Computed values

| formula | symmetry | case | experiment | theory | remark | result |
|---|---|---|---|---|---|---|
| CuAlCr4Se8 | F-43m, No. 216 | temp. 300 K | - | r²SCAN | - | 50% quantile of the κL-weighted phonon frequency distribution 44 cm^-1; 90% quantile of the κL-weighted phonon frequency distribution 88 cm^-1 |
| La2ScPt4Ga3 | P-4m2, No. 115 | - | - | r²SCAN | - | main component Vzz of the EFG tensor at La 5.95 ×10²¹ V/m²; asymmetry parameter η of the La EFG tensor 0.95; absolute value of the nuclear quadrupole coupling constant of lanthanum 29.7 MHz; La NQR frequency ν_NQR (highest line) 5.73 MHz; main component Vzz of the EFG tensor at Sc 2.17 ×10²¹ V/m²; asymmetry parameter η of the Sc EFG tensor 0.00 |
| InAsS3 | Cmc21 | interstitial S, in the growth that favours it most | - | r²SCAN+rVV10 with HSE06 band edges | - | defect formation energy of the +4 charge state for EF at the valence band edge 0.13 eV; defect formation energy of the +3 charge state for EF at the valence band edge 0.14 eV; defect formation energy of the +2 charge state for EF at the valence band edge -0.04 eV; defect formation energy of the +1 charge state for EF at the valence band edge 0.93 eV; defect formation energy of the 0 charge state for EF at the valence band edge 0.96 eV; defect formation energy of the -1 charge state for EF at the valence band edge 3.27 eV |
| C18H12N2O4 | P-1, No. 2 | - | - | HSE06 | - | computed band gap Eg 4.24 eV |
| AgGeSbO5 | C2/c, No. 15 | silver-on-antimony antisite defect (Ag_Sb) | - | r²SCAN with HSE06 band edges | further charges may be stable | Franck–Condon relaxation energy on hole trapping by the -1 charge state 0.41 eV |
| PrMgSn | Pnma | - | - | r²SCAN | - | V/N 27.4 A^3/atom |
| KZnPO4 | Pna2_1, No. 33 | - | volume 15.30 Å³/atom (diffraction) | r²SCAN | - | V/N 14.5 A^3/atom |
| O1-NiO2 | - | - | - | rVV10 | - | lowest zone-center optical phonon frequency (negative if imaginary) 472.1 cm^-1 |
| CuInSeS | P-4, No. 81 | - | CuInSeS (alloy, I-42d): band gap 1.2 eV | SCAN+rVV10 | doubtful: the gap is so narrow that the bands may be crossed or inverted | computed smallest valence-to-conduction band gap at the same k-point 0.140 eV |
| LaFeGe2O7 | P2_1/c, No. 14 | - | - | r²SCAN+U and HSE06 | - | centre of the most intense infrared absorption band 689 cm^-1; infrared intensity IIR of the strongest IR-active phonon 1180 km/mol; sum of IR intensities 8579 km/mol; highest polar LO phonon frequency 879 cm^-1 |
| LiZn2InTe4 | Pmn21 | - | - | HSE06 | - | V/N 30.9 A^3/atom |
| MgCN2 | P6_3/mmc, No. 194 | - | - | PBEsol | - | lowest zone-center optical phonon frequency (negative if imaginary) 30.40 cm^-1 |